According to r²SCAN+rVV10, TlK2CsBr6 (R3) has a formation energy of -1.4 eV per atom.

According to PET-MAD-S 1.6 (machine-learned potential), TiTaAl6 (P4/mmm) has a formation energy of -0.4 eV per atom.

At the r²SCAN level, ZnCdMg14O16 (Pmmm) (temp. 600 K) shows a median free path (heat carriers) of 81 nm, a median speed (heat carriers) of 5.3 km/s and a median lifetime (heat carriers) of 19 ps.

At the r²SCAN+rVV10 with HSE06 band edges level, Se_{Al} in Al2Mg2Se5 (P-3m1) (remark: further charges may be stable) shows a zero phonon line (electron capture at charge 0) of 1.42 eV, a relaxation energy (electron capture at charge 0) of 0.65 eV, a mean phonon energy (electron capture at charge 0) of 26 meV, a lower bound on the Huang Rhys factor (electron capture at charge 0) of 25.4, a classical barrier to nonradiative capture (electron capture at charge 0) of 0.23 eV and an emission peak if radiative (electron capture at charge 0) of 0.77 eV.

According to r²SCAN, Ni2In-type NiMnGe has a states at the Fermi level of 0.31 per eV per atom.

According to HSE, Mn2CdRb3Cl9 (P-3m1) has a theoretical least direct gap of 4.21 eV.

According to MGGAC, Co7Cu5 (P3m1) has a density of states within about 0.4 eV of the Fermi level of 0.615 states/eV per atom, a spin polarisation near the Fermi level of -55.16 % and a largest spin moment on one atom of 1.997 μB.

According to GGA-PBEsol, V2Ti4MgLiN8 (C222) has a magnetic moment of 0.0 μB per atom.

At the r²SCAN with spin–orbit coupling level, K2AgCaCl5 (Cmc21) shows a valence spin splitting of 78 meV, a valence spin splitting coefficient α of 0.49 eV Å and a conduction spin splitting of 0.00 meV.

According to r²SCAN, PdIr3Sc4 (P4/mmm) has a mean Bader charge (Sc) of 1.63 e, a mean Bader charge (Ir) of -1.77 e and a mean Bader charge (Pd) of -1.20 e.

At the r²SCAN level, MoSr2BaN4 (Pmn21) (remark: without LO-TO splitting) shows a highest zone-center phonon of 847 cm⁻¹.

At the r²SCAN level, SrGe3 (I4/mmm) (remark: metallic, and in good metals electrons carry most of the heat) shows a bulk over shear modulus of 1.46, a longitudinal sound speed of 4.15 km/s, a transverse sound speed of 2.48 km/s, a mean sound speed of 2.75 km/s, a Debye temperature of 289 K and a minimum lattice thermal conductivity of 0.63 W/(m K). In the lab, it shows a Debye temperature of 287 K (polycrystal, calorimetric, normal-state heat capacity).

At the r²SCAN and HSE06 level, La2MnTiS6 (P21/c) shows an electronic permittivity of 8.46, an ionic permittivity of 40.3, a refractive index of 2.91, a birefringence of 0.107, a reflectance below the gap of 0.238 and an electronic polarisability of 36.7 Å³ per formula unit.

At the HSE06 with spin–orbit coupling level, free carriers (electrons) in GaNaGe2O6 (C2/c) shows a highest power factor over relaxation time (300 K) of 2.4 ×10¹⁰ W/(m K² s), a highest power factor over relaxation time (600 K) of 6.7 ×10¹⁰ W/(m K² s) and a highest power factor over relaxation time (900 K) of 12 ×10¹⁰ W/(m K² s).

According to r²SCAN+rVV10, AmZnCl4 (I41/a) has an electron mass (in the ab plane) of 0.37 m_e and an electron mass (along c) of 0.44 m_e.

According to r²SCAN+rVV10 with HSE06 band edges, P on Se's site in BiAl2Se4 (P4/nnc) (remark: further charges may be stable) has a unpaired electrons (charge +1) of 0.00, a unpaired electrons (charge 0) of 1 and a unpaired electrons (charge -1) of 0.00.

At the PBEsol+DMFT level, ZnNb (P4/nmm) shows a largest lasting moment of a d shell in the paramagnet of 0.151 μB, a largest instantaneous moment of a d shell of 1.774 μB and a mass enhancement of the quasiparticles of 1.117.

According to r²SCAN, Al2Pd3La (P6/mmm) has a colour CIELAB (L*) of 80, a colour CIELAB (a*) of -4, a colour CIELAB (b*) of 14 and a colour CIELAB (C*) of 15.

At the r²SCAN level, SiGe (Iba2) shows a volume of 20 Å³ per atom.

At the r²SCAN level, La2C3N6 (R-3c) shows an energy above hull of 47 meV/atom, a cohesive energy of 6.28 eV/atom and a density of 3.10 g/cm³.

According to HSE, TaSn2LaO6 (Fm-3m) has an onset of strong absorption (10 per μm) of 3.429 eV, a reflectance at 589 nm of 21.95 %, a refractive index at 589 nm of 2.763, a refractive index at 193 nm of 1.877 and an extinction coefficient at 193 nm of 1.707.

At the r²SCAN level, ZnCuRh2 (C2/m) shows a plasma frequency of 5.83 eV, a rms Fermi velocity of 4.52 ×10⁵ m/s, a resistivity times mean free path of 7.65 ×10⁻¹⁶ Ω m², a lowest plasma frequency of 4.14 eV, a highest plasma frequency of 6.69 eV and a resistivity times mean free path along best axis of 6.28 ×10⁻¹⁶ Ω m².

At the GGA-PBEsol level, Sr2LuBiO6 (C2/m) (+0.8% biaxial strain in the (010) plane) shows an energy relative to the unstrained cell of 1.355 meV/atom and a mean in-plane stress, positive in tension of 2.096 GPa.

At the r²SCAN and r²SCAN+rVV10 level, HgC10N2H8Br2 (Cmmm) (remark: has imaginary modes) shows an electronic permittivity of 3.54, an ionic permittivity of 3.00, a refractive index of 1.88, a birefringence of 0.352, a reflectance below the gap of 0.094 and an electronic polarisability of 31.1 Å³ per formula unit.

According to r²SCAN, SnNa2MgS4 (P-42m) (remark: doubtful: two programs disagree under PBEsol) has a hole mass (harmonic mean over directions) of 1.501 m_e.

According to HSE, V_{Sb} in K2CsSb (Fm-3m) has a transition level above valence band (+2/+1) of 0.55 eV, a transition level below conduction band (+2/+1) of 1.22 eV, a transition level above valence band (+1/0) of 1.76 eV and a transition level below conduction band (+1/0) of 0.01 eV.

According to r²SCAN, V4SrRb2O12 (P4/nbm) has an isochoric specific heat at 298 K of 0.547 J/(g K).

At the r²SCAN level, AgZn2InS4 (I-42m) shows a density of 4.56 g/cm³, an energy above competing phases of 18 meV/atom and a cohesive energy of 3.26 eV/atom.

At the PET-OMAD-S (machine-learned potential) level, HfY4N5 (I4/m) shows a formation energy of -1.9 eV per atom.

At the r²SCAN level, a configurationally random alloy of MgGe0.875Si0.125As2 (I-42d) shows a mean nearest neighbour distances (Ge–As) of 2.44 Å and a mean nearest neighbour distances (Si–As) of 2.37 Å.

According to SOGGA11-X, Ag2TeI4 (I4/m) (+0.8% biaxial strain in the (100) plane) has a theoretical smallest direct gap of 4.061 eV.

According to r²SCAN with HSE06 band edges, V_{F} in Y2SrF8 (C2/m) (Wyckoff position 8j (0.19, 0.14, 0.57)) (remark: further charges may be stable) has a unpaired electrons (charge +1) of 0.00, a unpaired electrons (charge 0) of 1 and a unpaired electrons (charge -1) of 0.00.